First-principles data

Q: What does DFT (r2SCAN) give for Ru-99 Moessbauer spectrometry of Ru2AlSi (P4/mmm)?
A: The isomer shift against Ru metal (Ru) is -0.42 mm/s, the quadrupole coupling (Ru) is -0.02 mm/s, the field gradient Vzz (Ru) is -0.29 ×10²¹ V/m² and the field gradient's asymmetry (Ru) is 0.00.

Task: estimate the DFT (r2SCAN) result for Zr6Pd2O (P21/c).
Answer: states at the Fermi level 0.68 per eV per atom

Task: estimate the r2SCAN+U+rVV10 result for Fr3VBr6 (R-3c).
Answer: sizes of spin moments (with spin-orbit coupling, V) 1.86 μB and net spin moment (with spin-orbit coupling) 2.00 μB per formula unit

Task: estimate the DFT (r2SCAN) result for CaCeFeN3 (P21/m).
Answer: electron mass (along c) 4.3 m_e, electron mass (along b) 14 m_e and electron mass (normal to the bc plane) 19 m_e

Q: What does r2SCAN with HSE06's shift give for a-Ta15.4Ti8Hf7.4O69.2 (remark: a learned potential made the glass)?
A: The calculated Tauc gap is 4.360 eV and the refractive index at 633 nm is 2.194.

Task: estimate the r2SCAN+U result for PbCrF4 (I4/mcm).
Answer: field gradient Vzz (F) 5.11 ×10²¹ V/m² and field gradient's asymmetry (F) 0.82

Task: estimate the DFT (r2SCAN) result for AgAuCuNbTe4 (P222).
Answer: volume 30.0 Å³/atom

Q: What does DFT (r2SCAN) give for LiPa4O10 (I4/m)?
A: The magnetic moment is 0.07 μB/atom.

Task: estimate the r2SCAN+rVV10 result for Tl4Br3F2 (C2/m).
Answer: field gradient Vzz (F) 2.52 ×10²¹ V/m² and field gradient's asymmetry (F) 0.14

Task: estimate the r2SCAN with HSE06 band edges result for S on Te's site in CuGaTeS (Cc) (in the growth that favours it most).
Answer: formation energy with Fermi level at valence band top (charge 0) 0.20 eV, formation energy with Fermi level at valence band top (charge -1) 2.18 eV and formation energy with Fermi level at valence band top (charge -2) 4.00 eV

Q: What does DFT (r2SCAN) give for Ca2IrSi (Amm2)?
A: The nearest neighbours (Ir–Si) is 2.30 Å, the nearest neighbours (Ca–Si) is 3.02 Å and the nearest neighbours (Ca–Ir) is 3.03 Å.

Q: What does HSE06 with spin-orbit coupling where it matters, over all directions give for Ag2CdSiTe4 (I-4) (carriers: electrons)?
A: The electron effective mass is 0.13 m_e.

Q: What does DFT (r2SCAN) give for AcAlO3 (Pm-3m)?
A: The bulk modulus is 203 GPa.

Task: estimate the r2SCAN+rVV10 result for Ni2Cr2Se5 (C2/m).
Answer: formation energy -0.56 eV/atom

Q: What does hybrid DFT (HSE06) give for Sn2GeSi (I-42d)?
A: The calculated band gap is 0.61 eV.

Q: What does r2SCAN0 give for tetragonal PdS?
A: The calculated smallest direct gap is 1.938 eV.
Measurements on it find a band gap of 1.6 eV.

Task: estimate the r2SCAN with HSE06 band edges result for a vacancy on the Ga sublattice in Sr2ScGaS5 (Cmc21) (in the growth environment that most promotes this defect).
Answer: formation energy with Fermi level at valence band top (charge -3) 6.52 eV

Q: What does DFT (r2SCAN) give for LaRhIr (Imma)?
A: The interband ε2 (0.5 eV) is 75, the interband ε2 (0.75 eV) is 65, the interband ε2 (1 eV) is 53, the interband ε2 (1.25 eV) is 60, the interband ε2 (1.5 eV) is 52 and the interband ε2 (2 eV) is 26.

Q: What does DFT (r2SCAN) give for Y3Mg3IrPd2 (P-62m)?
A: The wavelength (dip in reflectance) is 480 nm and the reflectance (dip in reflectance) is 43 %.

Task: estimate the hybrid DFT (HSE06) result for RuV2O5 (P-1).
Answer: calculated band gap 1.04 eV

Task: estimate the vdW-DF2 result for orthorhombic Fe7C3 (Pnma).
Answer: lattice constant a 4.647 Å, lattice constant b 7.011 Å and lattice constant c 11.978 Å
Experimentally, it has a = 4.537, b = 6.892, c = 11.913 Å (diffraction, on the paper's own axes).

Q: What does DFT (r2SCAN) give for PdZn2In (P63/mmc)?
A: The reflectance (450 nm) is 68 %, the reflectance (550 nm) is 67 %, the reflectance (633 nm) is 60 % and the reflectance (650 nm) is 59 %.

Q: What does DFT (r2SCAN) give for ZnTiF6 (R-3)?
A: The static dielectric constant is 8.6.

Task: estimate the DFT (r2SCAN) result for Ga3Zr/amorphous HfO2 (remark: a learned potential made the glass).
Answer: work function of the parted electrode 4.06 eV and unrelaxed work of separation 1.11 J/m²

Task: estimate the r2SCAN+rVV10 result for Fr2NbNiS4 (Fddd).
Answer: energy above hull 7 meV/atom, density 4.86 g/cm³ and formation energy with spin-orbit coupling -1.230 eV/atom

Task: estimate the r2SCAN+rVV10 with HSE06 band edges result for an As-for-S substitution in Al4(P2S6)3 (C2) (4c (0.08, 0.18, 0.23)).
Answer: transition level above valence band (+1/0) 1.11 eV, transition level below conduction band (+1/0) 2.10 eV, transition level above valence band (0/-1) 1.28 eV and transition level below conduction band (0/-1) 1.93 eV

Task: estimate the DFT (r2SCAN) result for TaRu3 (P63/mmc) (remark: metallic, and in good metals electrons carry most of the heat).
Answer: bulk over shear modulus 3.20, longitudinal sound speed 5.51 km/s, transverse sound speed 2.59 km/s, mean sound speed 2.91 km/s, Debye temperature 355 K and minimum lattice thermal conductivity 1.0 W/(m K)

Q: What does r2SCAN+rVV10 give for Ac4IrBr5 (Immm)?
A: The nearest neighbours (Ac–Ir) is 2.89 Å and the nearest neighbours (Ac–Br) is 3.19 Å.

Task: estimate the r2SCAN+U result for CaYNiF7 (P21).
Answer: largest atomic moment 1.75 μB, magnetisation 0.00 T and lead of parallel spins over the best other order -13 meV per magnetic atom

Q: What does r2SCAN+rVV10 give for the 2D heterostructure HfSSe/PdSe2?
A: The binding energy is 14.2 meV/Å², the spacing is 3.30 Å and the interface dipole is 0.0473 eV.

Task: estimate the r2SCAN with spin–orbit coupling result for CuZnGaSe3 (Cm) (remark: The undoped crystal's own electrons and holes change the coefficient by 10 μV/K or more up to 10¹⁸ per cm³ at 600 K and up to 10¹⁹ at 900 K, and the second set's often at heavier doping and lower temperature too. Those values, of which some even have their sign reversed, hang on the gap, and on giving electrons and holes the same relaxation time. r2SCAN usually makes a gap too narrow. HSE06 gives these bands a gap of 1.17 eV).
Answer: undoped Seebeck coefficient (third, 300 K) -730 μV/K, undoped Seebeck coefficient (third, 600 K) -384 μV/K and undoped Seebeck coefficient (third, 900 K) -279 μV/K

Q: What does MACE-MPA-0 (machine-learned potential) give for lithium niobate-type MgTiO3?
A: The lowest optical phonon at the zone centre (negative if imaginary) is 227.4 cm⁻¹.